Computed values

When Ca$_8$Sb$_5$Te [I$\bar{4}$] is calculated with r2SCAN+rVV10, the density of states at the Fermi level is 0.45 per eV per atom.
When CaLuCuZn$_3$As$_4$ [P3m1] is calculated with HSE06 hybrid DFT, the calculated E$_g$ is 0.71 eV.
When Sn$_3$TeSe$_8$ [R$\bar{3}$m] (at 600 K) is calculated with r2SCAN+rVV10, the phonon frequency at 50% of cumulative κ$_{lat}$ (grain size 100 nm) is 41 cm^-1 and the phonon frequency at 90% of cumulative κ$_{lat}$ (grain size 100 nm) is 101 cm^-1.
When SnGeTeS [P6$_3$mc] is calculated with HSE06 hybrid DFT, the calculated E$_g$ is 0.26 eV.
When U$_2$AsN$_2$ [P$\bar{3}$m1] is calculated with r2SCAN meta-GGA, the shortest U–N bond length is 2.28 Å and the shortest U–As bond length is 2.97 Å.
When Sr$_2$NiZn [R3m] is calculated with r2SCAN+rVV10, the Zn quadrupolar coupling magnitude is 18.6 MHz and the highest Zn NQR frequency is 5.58 MHz.
When Ru$_4$Cu [I4/m] (+1.8% shear strain between [100] and [001]) is calculated with PBEsol+DMFT, the largest paramagnetic-state d-shell local moment at long times is 0.205 μB, the instantaneous d-shell moment (maximum over sites) is 1.604 μB and the quasiparticle mass enhancement factor m*/m$_b$ is 1.268.
When K$_2$ZnMnF$_6$ [Fm$\bar{3}$m] is calculated with r2SCAN+U, the maximum spin moment within an atomic sphere is 4.24 μB.
When FeBe5 [F-43m] is calculated with r2SCAN meta-GGA, the elastic constant C$_{11}$ is 279 GPa, the elastic constant C$_{12}$ is 51.2 GPa and the elastic constant C$_{44}$ is 136 GPa.
We ran r2SCAN meta-GGA on CaRh$_6$P$_4$ [P$\bar{6}$m2] and found that its average partial charge on calcium by Bader partitioning is 1.39 e, its average partial charge on rhodium by Bader partitioning is -0.10 e and its average partial charge on phosphorus by Bader partitioning is -0.19 e.
We ran r2SCAN+rVV10 on AuCN [P6mm] and found that its m$_h$* (ab plane) is 0.67 m₀ and its c-axis hole mass m$_h$,c is 2.0 m₀.
We ran r2SCAN meta-GGA on MoCoIr$_2$ [Cmcm] and found that its maximum ρλ over the transport axes is 16.4 ×10⁻¹⁶ Ω m².
We ran Boltzmann equation in r2SCAN+U on CuRhO2 [P63/mmc] (temperature: 300) and found that its r2SCAN+U direction-averaged lattice thermal conductivity κ$_L$ at 300 K is 81.3 W m⁻¹ K⁻¹, its r2SCAN+U BTE phonon thermal conductivity κ$_{ph}$ in the direction of poorest heat conduction at 300 K is 80.67 W m⁻¹ K⁻¹, its lattice thermal conductivity anisotropy κ$_{max}$/κ$_{min}$ at 300 K (r2SCAN+U, BTE) is 1.01, its mean fractional linewidth ⟨Γ/ω⟩ at T = 300 K from the r2SCAN+U phonon Boltzmann equation is 0.52 % and its relative contribution of phonon coherences to the lattice thermal conductivity at 300 K (BTE, r2SCAN+U) is 0.14 %.
We ran r2SCAN meta-GGA on CaC2N2S2 [C2/c] and found that its mean atomic volume is 17.3 Å³ per atom. As measured, it has a volume of 17.37 Å³/atom (diffraction).
We ran r2SCAN with spin–orbit coupling on C$_3$H$_4$N$_4$Na$_2$O$_7$ [C2/c] and found that its r2SCAN-calculated gap including spin-orbit effects is 2.10 eV.
We ran r2SCAN meta-GGA on Pt$_2$Ni [Immm] (spins ferromagnetic) and found that its formation energy per atom is -0.07 eV atom⁻¹.
When Li3Nd2(BO3)3 [P21/c] is calculated with r2SCAN meta-GGA, the elastic constant C$_{46}$ is -4.3 GPa.
We ran r2SCAN meta-GGA on Sc2PtGe [Fm-3m] and found that its mean atomic volume is 18.4 Å³ per atom.
When RuMoN$_2$ [R$\bar{3}$m] (on the lattice of TiMoN2) is calculated with r2SCAN meta-GGA, the mean nearest-neighbour (NN) spacing is 2.135 Å and the average distance from the Ru site to its 6 nearest neighbors is 2.129 Å.
We ran r2SCAN meta-GGA on Sr$_2$PtIn [Amm2] and found that its volume-normalized absorption cross section of a small nanosphere in water (400–700 nm) is 28 μm²/μm³ and its volume-normalized absorption cross section of a small nanosphere in water (700–1350 nm) is 9.9 μm²/μm³.
We ran r2SCAN+rVV10 with HSE06 band edges on the In$_\text{Sn}$ defect in Zr$_3$Sn$_2$Se$_8$ [C2/m] (in the growth that favours it most) (remark: further charges may be stable) and found that its formation energy ΔE$_f$ with the Fermi level at the center of the bandgap is 0.41 eV.
We ran DFT (PBEsol) on BaSiP$_2$O$_8$ [C2/m] (-3% uniaxial strain along [010]) and found that its calculated direct band gap is 5.531 eV.
When SiSn [Imm2] is calculated with GFN1-xTB (tight binding), the mean atomic volume is 28.7 Å³ per atom.
We ran r2SCAN meta-GGA on RbZn$_2$(BO$_3$)Cl$_2$ [R32] (remark: signs depend on the cell's orientation) and found that its ionic contribution to the electro-optic coefficient r$_{11}$ is 0.10 pm/V and its ionic contribution to the electro-optic coefficient r$_{41}$ is -0.08 pm/V.
We ran r2SCAN+rVV10 on uranyl tellurite [Pbcm] and found that its energy above hull (E$_{hull}$) is 0.0 meV/atom, its cohesive energy E$_c$ is 5.64 eV atom⁻¹, its density is 7.61 g/cm3 and its formation energy per atom including spin-orbit coupling is -2.398 eV atom⁻¹. Measurements on UTeO5 (Pbcm) find a density of 6.916 g/cm³ (schmitterite, X-ray density from cell) and a formation enthalpy of -1605 kJ/mol, or -2.377 eV/atom (298.15 K, National Bureau of Standards evaluation of thermochemical measurements).
When CuP$_4$ [P2$_1$/c] is calculated with r2SCAN meta-GGA, the mean atomic volume is 16.8 Å³ per atom.
We ran r2SCAN+U on CoBPO$_4$(OH)$_2$ [P3$_1$21] and found that its average Bader volume of Co is 9.5 Å^3, its average Bader volume of H is 2.0 Å^3, its average Bader volume of B is 1.2 Å^3, its average Bader volume of P is 2.8 Å^3 and its average Bader volume of O is 14.2 Å^3.
When electrons as charge carriers in copper indium sulfide [R3m] is calculated with HSE06 with spin–orbit coupling, the 900 K Seebeck coefficient when doped to 1e+18 carriers per cubic centimeter is -32 uV/K, the 900 K Seebeck coefficient when doped to 1e+19 carriers per cubic centimeter is -49 uV/K and the 900 K Seebeck coefficient when doped to 1e+20 carriers per cubic centimeter is -84 uV/K.
When HfVCl$_6$ [P$\bar{3}$1c] is calculated with r2SCAN+U+rVV10, the number of electrons in occupied 5d states per Hf atom is 2.4, the number of electrons in occupied 3d states per V atom is 3.6, the vanadium 3d band centre (filled states only, valence band top at zero) is -0.88 eV, the number of electrons in occupied 3p states per Cl atom is 5.4 and the chlorine 3p band centre (filled states only, valence band top at zero) is -3.61 eV.
We ran r2SCAN meta-GGA on Y$_3$Ni$_6$Al$_2$ [Im$\bar{3}$m] and found that its shortest Ni–Al bond length is 2.45 Å and its shortest Y–Ni bond length is 2.78 Å.
When Na$_2$DyBiSe$_4$ [P2/m] is calculated with r2SCAN+rVV10 shifted to the HSE06 gap, the long-wavelength index of refraction is 2.74, the optical dielectric constant is 7.51, the real part of the complex refractive index at 589 nm is 3.05, the optical anisotropy Δn in the long-wavelength limit is 0.210, the birefringence at a wavelength of 589 nm is 0.329 and the energy at which direct absorption first reaches 1 per micrometre is 2.68 eV.
When CoPt$_2$Al$_4$ [R$\bar{3}$m] (-1.2% biaxial strain in the (0001) plane) is calculated with AM05, the mean atomic volume is 14.3 Å³ per atom.